{"formula": "YbRh6P4", "sg": "P-6", "xc": "DFT-r2SCAN", "phosphorus 3p band centre (filled states only, Fermi level at zero) [eV]": -5.36}
{"formula": "Rb4O4Cl", "sg": "No. 10", "xc": "DFT-HSE06", "magnitude of the largest O magnetic moment within atomic spheres [μ_B]": 0.32}
{"formula": "PtNb14Ti", "sg": "No. 65", "xc": "DFT-r2SCAN", "Vzz at the Ti nucleus [×10²¹ V/m²]": 4.68, "asymmetry parameter η of the Ti EFG tensor": 0.30, "modulus of the titanium nuclear quadrupole coupling e²Qq/h [MHz]": 28.0, "frequency of the uppermost Ti NQR line [MHz]": 5.94}
{"formula": "C26H26I2N2S3", "sg": "No. 2", "xc": "HSE06+D3(BJ)", "calculated minimum direct band gap [eV]": 1.520}
{"formula": "beta-Si3N4", "sg": "No. 176", "case": "substitutional C on the Si site complexed with the Si vacancy", "xc": "DFT-HSE06", "remark": "the host may rearrange around C_Si–v_Si(-2); C_Si–v_Si can rearrange into a lower defect", "metastable (-2/-3) charge transition level above the VBM [eV]": 3.63, "metastable (-2/-3) charge transition level below the CBM [eV]": 2.14}
{"formula": "Cu3N", "sg": "Pm-3m", "measured": "volume = 13.87 Å³/atom (diffraction)", "xc": "DFT-PBE", "cell volume per atom [A^3/atom]": 14.0}
{"formula": "NaAsP2O8", "sg": "No. 12", "xc": "r2SCAN shifted to the HSE06 gap", "zero-frequency electronic refractive index": 1.66, "ε_inf": 2.77, "index of refraction at 589 nm": 1.68, "static electronic birefringence": 0.062, "birefringence at a wavelength of 589 nm": 0.070, "Abbe coefficient": 52}
{"formula": "Mn2FeGe3", "sg": "Cmmm", "xc": "DFT-r2SCAN", "shear modulus G [GPa]": 83.1, "elastic modulus (E) [GPa]": 205, "lateral contraction ratio ν": 0.23, "mass per unit volume [g/cm³]": 7.14, "inverse volume compressibility [GPa]": 128, "universal anisotropy": 0.26}
{"formula": "ordered ZnSn0.5Ge0.5N2", "sg": "No. 31", "xc": "DFT-r2SCAN", "max. phonon frequency [cm^-1]": 756, "highest LO phonon frequency at Γ [cm^-1]": 756, "phonon band centre [cm^-1]": 386, "Debye temperature from the mean lattice vibrational frequency [K]": 740, "largest phonon band gap [cm^-1]": 115, "zero-point energy (ZPE) [meV atom⁻¹]": 71.8}
{"formula": "Ti2NbHfN4", "sg": "No. 65", "xc": "DFT-PBEsol", "density of states within about 0.2 eV of the Fermi energy [states/eV per atom]": 0.414, "Voigt–Reuss–Hill shear modulus [GPa]": 183.0, "Hill-averaged Young's modulus [GPa]": 456.4, "Poisson's ratio νH in the Hill approximation": 0.247, "longitudinal sound speed in the polycrystalline material [km/s]": 7.959, "polycrystalline transverse sound velocity [km/s]": 4.613}
{"formula": "α-Al2O3", "sg": "R-3c", "case": "Ga on Al's site next to interstitial Cu", "xc": "PBE0", "remark": "the host may rearrange around Ga_Al–Cu_i(-1)", "(+1/-1) charge transition level above the VBM [eV]": 6.81}
{"formula": "AgRh2Y4", "sg": "No. 166", "xc": "DFT-r2SCAN", "Y 4d contribution to N(EF) in states per eV per Y atom": 0.75, "Rh 4d contribution to N(EF) in states per eV per Rh atom": 0.22, "Ag 4d contribution to N(EF) in states per eV per Ag atom": 0.073}
{"formula": "Cs2Ag2HfS4", "sg": "C222", "xc": "r2SCAN+rVV10", "root-mean-square displacement of Cs along one axis at 0 K [Å]": 0.051, "root-mean-square displacement of Ag along one axis at 0 K [Å]": 0.052, "root-mean-square displacement of Hf along one axis at 0 K [Å]": 0.034, "root-mean-square displacement of S along one axis at 0 K [Å]": 0.056}
{"formula": "C22H26F4I2N4O2", "sg": "P-1", "xc": "r2SCAN+rVV10", "cell volume per atom [A^3/atom]": 9.7}
{"formula": "NiCrO4", "sg": "Cmcm", "xc": "r2SCAN+DMFT at 600 K", "minimum of the magnetic-ion character at the VBM and at the CBM (DMFT, 0 if gapless or if the gap is set by a wide band) [%]": 4}
{"formula": "PtRh3Sr2As4", "sg": "No. 115", "xc": "DFT-r2SCAN", "imaginary part of the dielectric constant due to interband transitions at 3 eV": 6.5, "imaginary part of the dielectric constant due to interband transitions at 5 eV": 7.3}
{"formula": "Ga3NbTi5", "sg": "No. 193", "xc": "DFT-r2SCAN", "average Bader charge of Ti [e]": 0.90, "average Bader charge of Nb [e]": 0.14, "average Bader charge of Ga [e]": -1.54}
{"formula": "Al2Y6SiS14", "sg": "No. 143", "case": "for T = 600 K", "xc": "DFT-r2SCAN", "a-axis κph within one 100 nm crystallite [W m-1 K-1]": 0.89, "lattice contribution to the thermal conductivity along b within one grain of size 100 nm [W m-1 K-1]": 0.89, "lattice thermal conductivity along the c axis within a single 100 nm grain [W m-1 K-1]": 0.94}
{"formula": "HfTiCAs", "sg": "P-3m1", "xc": "DFT-r2SCAN", "plasma frequency ωp [eV]": 4.02, "vF,rms [×10⁵ m/s]": 3.76, "ρ0 × λ [×10⁻¹⁶ Ω m²]": 12.2, "min. plasma freq. [eV]": 2.58, "largest principal plasma frequency [eV]": 4.58, "resistivity scaling figure of merit ρλ for the best axis [×10⁻¹⁶ Ω m²]": 9.56}
{"formula": "MnZnF6", "sg": "No. 148", "case": "for T = 300 K", "xc": "r2SCAN+U", "cubic-to-harmonic force ratio in percent at classical thermal displacements": 17, "percent of heat-carrying phonon scattering due to four-phonon processes": 12, "Wigner coherence term as a percentage of total κL": 6}
{"formula": "CoLaO3", "sg": "No. 74", "case": "fixed LaAlO3 cell", "measured": "CoLaO3 (perovskite, pseudocubic): saturation moment per atom = 0.7 μB (10 K, per Co, at 25 kOe in plane; epitaxial film, tensile-strained on SrTiO3/Si(100), SQUID magnetometry)", "xc": "DFT-PBEsol", "total magnetic moment per atom [μB per atom]": 0.23}
{"formula": "YSbS3", "sg": "No. 11", "case": "Sb vacancy, growth conditions giving the lowest defect formation energy", "xc": "r2SCAN+rVV10 with HSE06 band edges", "formation energy (charge +3, Fermi level at VBM) [eV]": 1.47, "formation energy (charge +1, Fermi level at VBM) [eV]": 0.91, "formation energy (charge 0, Fermi level at VBM) [eV]": 1.92, "formation energy (charge -1, Fermi level at VBM) [eV]": 2.30, "formation energy (charge -3, Fermi level at VBM) [eV]": 3.05}
{"formula": "GaAsO4", "sg": "No. 82", "case": "fixed GaVO4 cell", "xc": "DFT-HSE06", "calculated energy band gap [eV]": 4.91}
{"formula": "HfSiO4", "sg": "I41/amd", "case": "P on Si's site", "xc": "DFT-HSE06", "metastable (+1/0) charge transition level above the VBM [eV]": 6.67, "metastable (+1/0) charge transition level below the CBM [eV]": 0.57, "metastable (0/-1) charge transition level above the VBM [eV]": 4.78, "metastable (0/-1) charge transition level below the CBM [eV]": 2.46, "metastable (-1/-2) charge transition level above the VBM [eV]": 7.18, "metastable (-1/-2) charge transition level below the CBM [eV]": 0.06}
{"formula": "GaFe3Mg2", "sg": "No. 166", "xc": "MS-PBEl", "E_f [eV/atom]": -0.04}
{"formula": "MnYCsI6", "sg": "No. 149", "xc": "r2SCAN+U+rVV10", "CBM effective mass [m₀]": 1.60}
{"formula": "Pb2SO4F2", "sg": "No. 15", "case": "(31-1)-oriented surface, O (out of PbOF) termination above PbF (out of PbOF) and S", "xc": "DFT-r2SCAN", "Δz of surface O (positive away from the slab center) [Å]": -0.35}
{"formula": "RhSrLiH6", "sg": "No. 216", "xc": "r2SCAN + SOC", "valence-band spin-orbit splitting ΔSO [eV]": 0.19, "spin splitting of the valence band [meV]": 37, "spin-orbit-induced spin splitting in the conduction band [meV]": 0.00}
{"formula": "TlInS2(10-10) (P6_3/mmc)/NaInS2(10-14) (R-3m), fit 3", "xc": "r2SCAN+rVV10 with HSE06 band edges", "valence-band offset (TlInS2 minus NaInS2) [eV]": 0.747, "conduction-band offset (TlInS2 minus NaInS2) [eV]": -1.27}
{"formula": "GaLi", "sg": "No. 227", "xc": "r2SCAN + SOC", "remark": "The undoped crystal's own electrons and holes change the coefficient by 10 μV/K or more up to 10²⁰ per cm³ at 300 K, up to 10²⁰ at 600 K and up to 10²⁰ at 900 K, and the second set's often at heavier doping and lower temperature too. Those values, of which some even have their sign reversed, hang on the overlap, and on giving electrons and holes the same relaxation time. r2SCAN can close a real gap. HSE06 gives these bands no gap", "300 K thermoelectric power (TEP) without doping [uV/K]": -10, "600 K thermoelectric power (TEP) without doping [uV/K]": -10, "900 K thermoelectric power (TEP) without doping [uV/K]": -11}
{"formula": "Au9AgPd2", "sg": "No. 123", "xc": "DFT-r2SCAN", "electronic DOS at the Fermi energy [per eV per atom]": 0.35}
{"formula": "SrAg2Si2", "sg": "I4/mmm", "case": "holes", "xc": "r2SCAN + SOC", "remark": "The undoped crystal's own electrons and holes change the coefficient by 10 μV/K or more up to 10²⁰ per cm³ at 300 K, up to 10²¹ at 600 K and up to 10²¹ at 900 K, and the second set's often at heavier doping and lower temperature too. Those values hang on the overlap, and on giving electrons and holes the same relaxation time. r2SCAN can close a real gap", "peak τ-scaled power factor σS²/τ at 900 K [×10¹⁰ W/(m K² s)]": 0.058}